Simulation summary

- PdPt₂Se₆ in P-31m: PBEsol+DMFT Sommerfeld parameter γ 5.004 mJ/(mol K²)
- NbTaSe₂S₂ in Cm, superlattice, 1/1 stacking: PBEsol+DMFT Sommerfeld parameter γ 8.430 mJ/(mol K²)
- CoTaGe in P-43m: PBEsol+DMFT Sommerfeld parameter γ 1.332 mJ/(mol K²)
- SnIn₃Co₂Cu₂ in Pmm2, keeping the Cu₂Au₂In₃Sn lattice: PBEsol+DMFT Sommerfeld parameter γ 67.848 mJ/(mol K²)
- NiZr₂Ge in P2₁/m: PBEsol+DMFT Sommerfeld parameter γ 8.676 mJ/(mol K²)
- Ru₂YSi₂ in Fmmm: PBEsol+DMFT Sommerfeld parameter γ 5.655 mJ/(mol K²)
- V₅Sb₄ in I4/m: PBEsol+DMFT Sommerfeld parameter γ 26.334 mJ/(mol K²)
- TlFe₂S₂ in I4/mmm, (100) facet, thickness t = 5.4 Å: PBEsol+DMFT Sommerfeld parameter γ 57.40 mJ/(mol K²)
- Ni₅Ir₄Ru in P3m1: PBEsol+DMFT Sommerfeld parameter γ 59.44 mJ/(mol K²)
- V₂Te in P4/nmm: PBEsol+DMFT Sommerfeld parameter γ 9.573 mJ/(mol K²)
- WNiSe₄ in P2/c, -1.5% [100] uniaxial strain: PBEsol+DMFT Sommerfeld parameter γ 12.156 mJ/(mol K²)
- FeY₂C₂ in C2/m, ε_biax = -1.5% in the (001) plane: PBEsol+DMFT Sommerfeld parameter γ 17.970 mJ/(mol K²)
- AlRuMnW in F-43m: PBEsol+DMFT Sommerfeld parameter γ 2.228 mJ/(mol K²)
- PtCo₇ in Fm-3m: PBEsol+DMFT Sommerfeld parameter γ 145.28 mJ/(mol K²)
- WVS4 in Cmm2, on the lattice of WMoS4: PBEsol+DMFT Sommerfeld parameter γ 8.256 mJ/(mol K²)
- NiSe2 in P-3m1, +2.4% biaxial strain in the (0001) plane: PBEsol+DMFT Sommerfeld parameter γ 3.792 mJ/(mol K²) [measured: unstrained NiSe2 (Pa-3): Sommerfeld coefficient = 8.49 mJ/(mol K²) (by heat capacity)]
- Ni2AgSn4 in R-3m, (0001) surface, 8.8 Å film: PBEsol+DMFT Sommerfeld parameter γ 14.378 mJ/(mol K²)
- ordered Mo₀.₂₅W₀.₇₅C in Cm: PBEsol+DMFT Sommerfeld parameter γ 2.170 mJ/(mol K²)
- Ni₅Ru₄ in I4/mmm: PBEsol+DMFT Sommerfeld parameter γ 45.045 mJ/(mol K²)
- MnCo2B4 in Immm: PBEsol+DMFT Sommerfeld parameter γ 46.011 mJ/(mol K²)
- VPd2Ag in Fmmm: PBEsol+DMFT Sommerfeld parameter γ 43.88 mJ/(mol K²)
- Pt₂Ru in Immm: PBEsol+DMFT Sommerfeld parameter γ 13.668 mJ/(mol K²)
- Ni₄YSb₂ in P4₂/mnm, (100) facet, thickness t = 11.1 Å: PBEsol+DMFT Sommerfeld parameter γ 21.875 mJ/(mol K²)
- V₂Pb₃O₇ in I4/mmm: PBEsol+DMFT Sommerfeld parameter γ 20.38 mJ/(mol K²)